r2SCAN run on PdSc₆Te₂ (No. 189) finished: interband ε2 (3 eV) = 10, interband ε2 (5 eV) = 8.2
r2SCAN run on Sc8As3P3S (R-3m) finished: resistivity times mean free path along worst axis = 39.3 ×10⁻¹⁶ Ω m²
r2SCAN + SOC run on Rh₂Ni₅Ta (No. 55) finished: orbital moments (spins along a, Ta) = -0.005 μB, orbital moments (spins along c, Ta) = -0.006 μB
HSE06 run on AlSc₂N₃ (No. 164), (0001) biaxial strain, ε = -0.5% finished: calculated band gap = 1.41 eV
r2SCAN+U+rVV10 run on TiPuBr₆ (No. 12) finished: mean electron mass = 4.10 electron masses
PBEsol on HSE06 bands + SOC run on ordered ZnTe₀.₇₅Se₀.₂₅ (No. 215), conduction-band electrons finished: highest phonon energy = 27 meV
r2SCAN+D3(BJ) run on Rh₅Mg (No. 189), (0001) biaxial strain, ε = +1% finished: volume = 14.0 Å³ per atom
r2SCAN run on CuYS₂ (No. 122) finished: energy of formation = -1.38 eV per atom
r2SCAN+SOC run on Sr3MgO (Pm-3m) finished: density of states within about 0.2 eV of the Fermi level = 0.708 states/eV per atom
r2SCAN+rVV10 run on amorphous 67.1SiO₂–15.5Al₂O₃–8.7B₂O₃–8.7TiO₂ (mol%) (remark: a learned potential made the glass; this method failed its lab check; its conductivities tend to be low) finished: Allen-Feldman thermal conductivity (100 K) = 0.426 W/(m K), Allen-Feldman thermal conductivity (150 K) = 0.593 W/(m K), Allen-Feldman thermal conductivity (200 K) = 0.710 W/(m K), Allen-Feldman thermal conductivity (250 K) = 0.794 W/(m K), Allen-Feldman thermal conductivity (400 K) = 0.942 W/(m K), Allen-Feldman thermal conductivity (500 K) = 0.995 W/(m K)
r2SCAN+D3(BJ) run on 3R-GaSe, uniaxial strain ε = +1.5% along [11-20] finished: mean electron mass = 0.14 electron masses [experiment: unstrained GaSe (phase not stated): electron mass = 0.5 m_e (in the basal plane)]
r2SCAN run on Zr₂CO (No. 99) finished: density = 6.947 g/cm³, mean distance to the nearest neighbour = 2.277 Å, lattice constant a = 3.284 Å, lattice constant c = 14.00 Å, mean distance from the O site to its 6 nearest neighbours = 2.349 Å
r2SCAN run on GaNiEr (No. 62), (101) face, Er-terminated, with ErNi beneath finished: work function = 3.15 eV
r2SCAN run on ZrSr₄N₄ (No. 2) finished: gap slope with pressure = 34.3 meV/GPa, calculated gap slope with log volume = -2.43 eV, calculated least direct gap slope with log volume = -3.10 eV, hydrostatic bulk modulus = 70.9 GPa
r2SCAN+U run on Sm2NiMnO6 (P21/c), at 600 K finished: lattice thermal conductivity within one 100 nm grain (a) = 2.6 W/(m K), lattice thermal conductivity within one 100 nm grain (b) = 2.4 W/(m K), lattice thermal conductivity within one 100 nm grain (c) = 2.8 W/(m K)
r2SCAN run on Ni₂CaSi (No. 194), (10-10) face, terminated by half a plane of CaNi₂, with CaNi₂ beneath finished: work function = 3.52 eV
r2SCAN with the coupling to phonons run on La₃S₄ (No. 220) finished: Sommerfeld coefficient γ in r2SCAN, with any correction for spin-orbit coupling = 49.05 mJ/(mol K²)
r2SCAN run on VNbTa₁₀ (No. 12) (remark: without LO-TO splitting) finished: top optical phonon = 206 cm⁻¹
r2SCAN run on Ir₃NiGe₄ (No. 6) finished: energy of formation = -0.34 eV per atom
r2SCAN + SOC run on AuCoSe₂ (No. 166), conduction-band electrons (remark: The undoped crystal's own electrons and holes change the coefficient by 10 μV/K or more up to 10²⁰ per cm³ at 300 K, up to 10²⁰ at 600 K and up to 10²¹ at 900 K, and the second set's often at heavier doping and lower temperature too. Those values hang on the overlap, and on giving electrons and holes the same relaxation time. r2SCAN can close a real gap. HSE06 gives these bands a gap of 0.36 eV) finished: Seebeck coefficient at 900 K (doping 1e+18 per cm³) = -95 μV/K, Seebeck coefficient at 900 K (doping 1e+19 per cm³) = -97 μV/K, Seebeck coefficient at 900 K (doping 1e+20 per cm³) = -112 μV/K, Seebeck coefficient at 900 K (doping 1e+21 per cm³) = -127 μV/K
r2SCAN run on Pt₃Ti (No. 139) finished: volume = 15.1 Å³ per atom [experiment: Pt3Ti (P-3m1): volume = 14.61 Å³/atom (diffraction)]
r2SCAN run on RbKCdF4 (I4mm) finished: volume = 18.7 Å³ per atom
r2SCAN run on ordered Cd₀.₅Mg₀.₅O (No. 122) finished: mean electron mass = 0.27 electron masses
vdW-DF2 run on CrNaSi₂O₆ pyroxene finished: isotropic shear modulus = 70.8 GPa, isotropic Young's modulus = 177 GPa, isotropic Poisson's ratio = 0.247, elastic constant C11 = 205 GPa, elastic constant C12 = 81.1 GPa, elastic constant C13 = 52.1 GPa
GW (G0W0 from r2SCAN) run on MgNiGeO4 (Imma) finished: calculated least direct gap = 4.26 eV, calculated band gap with spin-orbit coupling = 4.23 eV, quasiparticle weight at valence top = 0.69, quasiparticle weight at conduction bottom = 0.82
r2SCAN+rVV10 run on h-BN (P63/mmc) finished: energy above hull = 0.0 meV/atom, cohesive energy = 6.96 eV/atom, density = 2.31 g/cm³ [experiment: cohesive energy = 6.6 eV per atom (hexagonal), density = 2.2 g/cm³ (hexagonal)]
r2SCAN run on LuKO₂ (No. 166) finished: calculated least direct gap = 4.31 eV
r2SCAN run on PtRh₂NiFe (No. 11) finished: field gradient Vzz (Fe) = -0.93 ×10²¹ V/m², field gradient's asymmetry (Fe) = 0.03, field gradient Vzz (Ni) = 1.61 ×10²¹ V/m², field gradient's asymmetry (Ni) = 0.63, quadrupole coupling size (Ni) = 6.30 MHz, highest NQR line (Ni) = 3.35 MHz
r2SCAN+U+rVV10 run on CrScNaCl₆ (No. 15) finished: field gradient Vzz (Na) = -0.47 ×10²¹ V/m², field gradient's asymmetry (Na) = 0.05, quadrupole coupling size (Na) = 1.17 MHz, highest NQR line (Na) = 0.586 MHz, field gradient Vzz (Sc) = 1.61 ×10²¹ V/m², field gradient's asymmetry (Sc) = 0.15
r2SCAN+rVV10 run on AlPSe₃S (No. 1), 600 K finished: frequency below which heat is carried in 100 nm grains (50%) = 48 cm-1, frequency below which heat is carried in 100 nm grains (90%) = 136 cm-1
r2SCAN+rVV10 run on InRbSb (No. 12) finished: electrons per atom (filled shells, Rb 4p) = 6.0, band centre from the valence band top (filled shells, Rb 4p) = -12.54 eV, electrons per atom (filled shells, In 5s) = 1.2, band centre from the valence band top (filled shells, In 5s) = -5.77 eV, electrons per atom (filled shells, In 5p) = 1.9, electrons per atom (filled shells, Sb 5s) = 1.6
r2SCAN+rVV10 run on La₆GeP₂S₃ (No. 12) finished: reflectance (450 nm) = 29 %, reflectance (550 nm) = 23 %, reflectance (633 nm) = 22 %, reflectance (650 nm) = 22 %